First-principles data

When MnS2 (Pa-3) is measured, the volume is 18.76 Å³/atom (diffraction). MnS2 [Pmn21] was studied in r²SCAN+rVV10, where its volume equals 18.3 Å³ per atom.
Within PBEsol, Cu2CdTiS4 [I-42m, tetragonal] (-1.5% [100] uniaxial strain) is found to have a volume of 19.5 Å³ per atom.
Within r²SCAN+rVV10, RbK3Te2 [P-4m2] is found to have a volume of 46.2 Å³ per atom.
B5N2Sb3 [Cm, monoclinic] was studied in r2SCAN, where its volume equals 13.0 Å³ per atom.
Within SCAN, Hg3ZnSeSTe2 [P3m1, trigonal] (superlattice with 1/1 periodicity) is found to have a volume of 29.2 Å³ per atom.
Experiment gives La (Fm-3m) a volume of 37.13 Å³/atom (diffraction). Within vdW-DF2, La (lanthanum metal) [Im-3m, cubic] is found to have a volume of 41.4 Å³ per atom.
Pd3Pt2Ga2 [C2/m, monoclinic] was studied in r2SCAN, where its volume equals 14.9 Å³ per atom.
Within r2SCAN, NaY2BiO6 [R3, rhombohedral] is found to have a volume of 14.4 Å³ per atom.
Within r²SCAN+rVV10, Rb3AgHg2Cl8 [P-3m1, trigonal] is found to have a volume of 30.6 Å³ per atom.
InNbO3 [I41md, tetragonal] was studied in r2SCAN, where its volume equals 15.0 Å³ per atom.
Within PBEsol, W2OsC [R-3m] is found to have a volume of 12.8 Å³ per atom.
InAl2PAs2 [Immm, orthorhombic] was studied in AM05, where its volume equals 18.7 Å³ per atom.
Within r2SCAN, VTi3Si2Ge2 [Pm, monoclinic] is found to have a volume of 14.9 Å³ per atom.
In the lab, SrCu(TeO3)2 (P4132) shows a volume of 16.17 Å³/atom (diffraction). Within r2SCAN, SrCu(TeO3)2 [C2/c, monoclinic] is found to have a volume of 16.6 Å³ per atom.
Co2In3Ni2 [R3m, rhombohedral] was studied in PBEsol, where its volume equals 15.5 Å³ per atom.
Y4NiRh2 [R-3m, rhombohedral] was studied in r2SCAN, where its volume equals 22.3 Å³ per atom.